DFT results

Task: estimate the r²SCAN result for niobium gallium antimonide (Nb4GaSb2) (I4/mcm).
Answer: EFG tensor eigenvalue Vzz for Nb 5.26 ×10²¹ V/m², niobium electric field gradient (EFG) asymmetry parameter 0.81, absolute value of the nuclear quadrupole coupling constant of niobium 40.7 MHz, highest NQR transition frequency for Nb 6.41 MHz, EFG tensor eigenvalue Vzz for Ga 5.00 ×10²¹ V/m² and gallium electric field gradient (EFG) asymmetry parameter 0.00

Q: What does diffusion Monte Carlo on cohesion (with LDA's fixed nodes) give for magnesium aluminum oxide (Mg7Al22O40) (Cm)?
A: The atomisation energy per atom calculated with diffusion QMC is 6.11 eV atom⁻¹.

Q: What does MS1 give for magnesium beryllium zinc telluride (MgBeZn2Te4) (P3m1)?
A: The volume per atom is 28.4 A^3/atom.

Q: What does HSE give for Pb on the Ti site in LiNbO3-type MgTiO3 (1 in 8)?
A: The a-axis length is 5.099 angstrom, the length of lattice vector c is 13.83 angstrom, the avg. dopant–NN distance (3 neighbors) is 2.071 angstrom and the volume change per atom is 2.473 %.

Q: What does r2SCAN + spin-orbit coupling give for ZnIBr (Ima2)?
A: The band gap Eg including spin-orbit coupling (r2SCAN) is 3.55 eV.

Q: What does r2SCAN+rVV10 with HSE06 band edges give for the YRh2(110) (Fd-3m)/AlP(110) (F-43m) contact (remark: this method failed a lab check: a barrier's change between two metals on one substrate)?
A: The electron injection barrier is 0.73 eV and the hole injection barrier is 1.54 eV.

Task: estimate the r2SCAN+U result for Fe3TeO8 (P2).
Answer: ⟨q_Bader⟩(Fe) 1.99 e, ⟨q_Bader⟩(Te) 3.46 e and ⟨q_Bader⟩(O) -1.18 e

Task: estimate the r²SCAN result for La2FeGa10 (I4/mmm).
Answer: magnetic moment 0.00 μB/atom

Task: estimate the strained cells' stresses (r2SCAN) result for CaAl2Sb2O7 (R-3) (temperature: 900, bands: hse06, carriers: electrons, doping: 19).
Answer: input longitudinal modulus for the AMSET calculation 118 GPa

Task: estimate the HSE result for Cs3NbO8 (I-42m).
Answer: theoretical density 4.378 g cm⁻³, average distance from each atom to its closest neighbor 1.896 angstrom, a-axis length 7.450 angstrom, length of lattice vector c 8.468 angstrom and Cs-site bond distance averaged over the first neighbor shell 3.257 angstrom
Experimentally, it has a = 7.395 Å (powder X-ray diffraction).

Task: estimate the r2SCAN+rVV10 result for an AgCl(100) (Fm-3m)/Ba2TiO4(001) (P21/c) stack.
Answer: ideal work of separation 0.774 J/m2, closest atomic contact across the interface 2.23 angstrom and interface dipole (ID) 2.25 eV

Task: estimate the r²SCAN result for a (011)-oriented surface of lithium tantalum oxide (LiTaO3) (Pnma) (a half layer of O termination above a half layer of Li, a half layer of O and TaO).
Answer: surface energy γ 0.75 J/m2

Task: estimate the r2SCAN shifted to the HSE06 gap result for ErYCu2O2S2 (P4mm) (remark: 4f levels left out).
Answer: calculated onset–gap separation (E_onset − E_gap) 0.05 eV, photon energy at which the direct absorption coefficient reaches 10 μm⁻¹ 3.86 eV, α_dir(589 nm) 0.00 per μm and ideal solar conversion efficiency of a 0.5 micron thick PV cell without phonon-assisted absorption 7.9 %

Task: estimate the r²SCAN result for RbK3O(NO2)2 (Immm).
Answer: ΔE_hull 60 meV/atom, E_coh 3.47 eV atom⁻¹ and theoretical density 2.34 g cm⁻³

Task: estimate the r²SCAN result for intermetallic Fe2Pt3Cu2 (Cmmm).
Answer: bandwidth of hyperbolic dispersion 0.00 eV and mean ε2 over 800–2500 nm (interband only, no Drude term) 42

Task: estimate the r2SCAN+rVV10 shifted to the HSE06 gap result for Ag4CuCl5 (R3m).
Answer: ordinary-ray index of refraction at a wavelength of 589 nm 1.98 and refractive index for 589 nm light polarised parallel to the c-axis 2.41

Task: estimate the MS2 result for SrNbNO2 (Ima2).
Answer: volume per atom 13.6 A^3/atom

Q: What does r²SCAN give for HfTiPd2Cu2Al2 (P-4m2)?
A: The Fermi-level DOS including spin-orbit effects is 0.43 per eV per atom.

Task: estimate the r²SCAN result for intermetallic IrCuSn4 (I4/mcm).
Answer: Ir 5d PDOS at EF (states/eV/Ir atom) 0.32, Cu 3d PDOS at EF (states/eV/Cu atom) 0.029, Sn 5s PDOS at EF (states/eV/Sn atom) 0.077 and Sn 5p PDOS at EF (states/eV/Sn atom) 0.12

Q: What does the RPA on a reaction (on r2SCAN's orbitals) give for intermetallic Ti2MoPb (P4/mmm)?
A: The exothermicity of H2 uptake (RPA) is 1.12 eV per molecule.

Q: What does r2SCAN+D3(BJ) give for C22H12S4 (P-1) (at 2 GPa) (remark: doubtful: the cell isn't fully relaxed)?
A: The hole effective mass (harmonic mean over directions) is 3.560 mₑ.

Task: estimate the r2SCAN+rVV10 result for barium gold gallium phosphide (Ba2AuGaP) (P21/m).
Answer: DOS at the Fermi level 0.40 per eV per atom

Task: estimate the r2SCAN+rVV10 and r2SCAN result for Be(H2PO2)2 (P41212).
Answer: mean longitudinal optical phonon energy 63 meV

Task: estimate the vdW-DF2 result for the (110) surface of Sc5Ru4Ga (P4/mmm) (9.1 Å film).
Answer: electron work function 4.31 eV